{"formula": "Hf5Si3 on Si(110), with segregated S", "xc": "r²SCAN", "energy per unit interface area [J/m²]": 0.51}
{"formula": "CdHgGeSe4", "sg": "No. 82", "xc": "r2SCAN+rVV10", "me* (DOS) [m_0]": 0.12, "300 K effective density of conduction-band states NC [cm^-3]": 1e+18, "gap to the next-higher conduction band [eV]": 1.92, "effective mass of a hole (m*h) [m_0]": 0.69, "density of states effective mass of holes [m_0]": 1.7, "VB effective density of states at 300 K [cm^-3]": 5.6e+19}
{"formula": "Pb(111)/TaN-terminated Ta2N(10−11) interface", "xc": "r2SCAN+rVV10", "reversible work per unit area to separate the interface into two free surfaces [J/m²]": 1.50, "min(W_sep, 2γ_metal) [J/m²]": 0.931, "Young's contact angle [°]": 0, "equilibrium interface separation deq [Å]": 2.23}
{"formula": "IrBiSr2O6", "sg": "No. 148", "xc": "r²SCAN", "unsigned on-site spin magnetic moment (Ir, w/ SOC) [μB]": 0.61}
{"formula": "Ga3InSb4", "sg": "No. 215", "xc": "HSE", "cell volume per atom [Å^3/atom]": 30.4}
{"formula": "PtTl2BrCl3", "sg": "No. 38", "xc": "r2SCAN+SOC", "spin splitting ΔEVB [meV]": 0.00, "conduction-band spin splitting Δc [meV]": 0.00}
{"formula": "LiSr2NS", "sg": "P4/mmm", "xc": "TPSS", "remark": "doubtful: the gap is so narrow that the bands may be inverted", "average electron effective mass [m_0]": 0.22}
{"formula": "SnTlCl3", "sg": "No. 148", "xc": "r2SCAN+rVV10", "formation enthalpy [eV per atom]": -1.20}
{"formula": "BaOsN3", "sg": "Pmc21", "xc": "GGA-PBEsol", "formation enthalpy [eV per atom]": -0.25}
{"formula": "(041) Ga2PdSr surface", "sg": "No. 63", "xc": "r²SCAN", "workfunction [eV]": 3.35}
{"formula": "InCdPSe", "sg": "No. 160", "case": "Se on the P site (Se_P)", "xc": "HSE", "E(+/0) - E_VBM [eV]": 1.35, "E_CBM - E(+/0) [eV]": 0.01}
{"formula": "tetragonal Ba2Nb5O9(001)/cubic SrS(100) interface", "xc": "r2SCAN+rVV10", "remark": "this method failed a lab check: work of separation", "work per unit area to separate the interface into two free surfaces [J/m²]": 1.90}
{"formula": "Sn2RhNiLa", "sg": "No. 129", "xc": "r²SCAN", "formation enthalpy [eV per atom]": -0.72}
{"formula": "In0.4375Al0.5625As/In0.9375Al0.0625P on InP(001)", "xc": "HSE06+SOC", "Ec(In0.9375Al0.0625P) - Ec(In0.4375Al0.5625As) [eV]": -0.228, "Ev(In0.4375Al0.5625As) - Ev(In0.9375Al0.0625P) [eV]": 0.183, "computed bandgap of In0.4375Al0.5625As [eV]": 1.528, "computed bandgap of In0.9375Al0.0625P [eV]": 1.483}
{"formula": "(211) SnCdAg2Te4 surface", "sg": "No. 121", "xc": "r2SCAN+rVV10", "surface energy [J/m²]": 0.43}
{"formula": "InRh2Pu2", "sg": "No. 127", "case": "+0.8% uniaxial deformation along [100]", "xc": "r²SCAN", "density of electronic states g(E) within roughly 0.2 eV on either side of the Fermi level [states/eV per atom]": 1.335, "DOS spin polarization near EF [%]": 69.39, "largest single-site spin moment (m_max) [μB]": 4.947}
{"formula": "Bi2Sr2Ba2O", "sg": "No. 139", "xc": "r2SCAN+rVV10", "Vzz(Ba) [×10²¹ V/m²]": -0.098, "EFG asymmetry parameter η at the Ba site": 0.00, "magnitude of the Ba quadrupole coupling constant [MHz]": 0.559, "frequency of the uppermost Ba NQR line [MHz]": 0.279, "Vzz(Sr) [×10²¹ V/m²]": -9.24, "EFG asymmetry parameter η at the Sr site": 0.12}
{"formula": "Sn2Rh2La", "sg": "No. 129", "xc": "r²SCAN", "bulk modulus K [GPa]": 119}
{"formula": "Mn4SbSe8", "sg": "No. 166", "xc": "r²SCAN", "ωp [eV]": 1.76, "RMS Fermi velocity [×10⁵ m/s]": 3.15, "ρ0λ product [×10⁻¹⁶ Ω m²]": 53.5, "lowest free-carrier plasma energy [eV]": 1.47, "largest principal plasma frequency [eV]": 1.88, "electrical resistivity times electron mean free path (ρ·λ) for transport along the best axis [×10⁻¹⁶ Ω m²]": 47.4}
{"formula": "Han purple (CuBaSi2O6)", "sg": "No. 139", "xc": "r2SCAN and HSE06", "remark": "has imaginary modes", "static dielectric constant ε0": 8.9}
{"formula": "orthorhombic Co2Si", "xc": "revPBE", "cell parameter a [Å]": 4.918, "cell parameter along the b axis [Å]": 3.733, "c-axis lattice parameter [Å]": 7.070, "experiment": "a = 4.906, b = 3.729, c = 7.09 Å (powder, Guinier X-ray diffraction, on the paper's own axes)"}
{"formula": "cubic TiIr3(100)/rock-salt MgO(100) interface", "xc": "r2SCAN+rVV10", "remark": "this method failed a lab check: work of separation", "work per unit area to separate the interface into two free surfaces [J/m²]": 1.05}
{"formula": "Sr6TeSe2S3", "sg": "No. 12", "xc": "r2SCAN+rVV10 and r2SCAN", "strongest infrared line wavenumber [cm⁻¹]": 169, "absolute infrared intensity of the most intense band [km/mol]": 589, "sum of infrared (IR) band intensities [km/mol]": 3272, "highest polar LO phonon frequency [cm⁻¹]": 264}
{"formula": "CrKRbS3", "sg": "No. 15", "xc": "r2SCAN+rVV10", "volume magnetization μ0M [T]": 0.15}
{"formula": "Cu3Si", "sg": "No. 65", "xc": "r²SCAN", "cell parameter a [Å]": 5.091, "ρ [g/cm³]": 7.764, "average nearest-neighbor distance [Å]": 2.517}
{"formula": "Zn2PtPd", "sg": "No. 123", "xc": "r²SCAN", "Fermi-level DOS including spin-orbit effects [per eV per atom]": 0.20}
{"formula": "SnHgCu2SeS3", "sg": "No. 8", "case": "conduction electrons", "xc": "HSE06+SOC", "Seebeck coefficient (1e+18 cm⁻³ doping, 600 K) [μV/K]": -299, "Seebeck coefficient (1e+19 cm⁻³ doping, 600 K) [μV/K]": -135, "Seebeck coefficient (1e+20 cm⁻³ doping, 600 K) [μV/K]": -49}
{"formula": "AgIrBa2C", "sg": "No. 123", "xc": "GGA-PBEsol", "density of electronic states g(E) within roughly 0.2 eV on either side of the Fermi level [states/eV per atom]": 0.452, "polycrystalline shear modulus in the Voigt-Reuss-Hill approximation [GPa]": 26.87, "Young's modulus E in the Hill approximation [GPa]": 70.42, "elastic stiffness constant C11 [GPa]": 97.72, "elastic stiffness constant C12 [GPa]": 23.70, "elastic stiffness constant C13 [GPa]": 16.46}
{"formula": "C7H9NO", "sg": "No. 7", "xc": "r2SCAN+rVV10", "magnitude of the N quadrupole coupling constant [MHz]": 3.90, "frequency of the uppermost N NQR line [MHz]": 3.20}
{"formula": "L12 YPd3", "sg": "Pm-3m", "xc": "r²SCAN", "magnetic moment [μB/atom]": 0.00}
{"formula": "Ac2Ge2Te", "sg": "No. 65", "xc": "r2SCAN+rVV10", "bulk modulus K [GPa]": 58}
{"formula": "VZrTaN3", "sg": "No. 174", "xc": "GGA-PBEsol", "wavenumber of the lowest-lying optical phonon at the Brillouin zone centre (negative if imaginary) [cm⁻¹]": 166.0, "phonon-limited basal-plane resistivity at 300 K [μΩ-cm]": 47.95, "phonon-limited resistivity along the c axis at 300 K [μΩ-cm]": 36.99, "λe-ph": 0.439, "electron mean free path (EMFP) at 300 K [nm]": 5.379}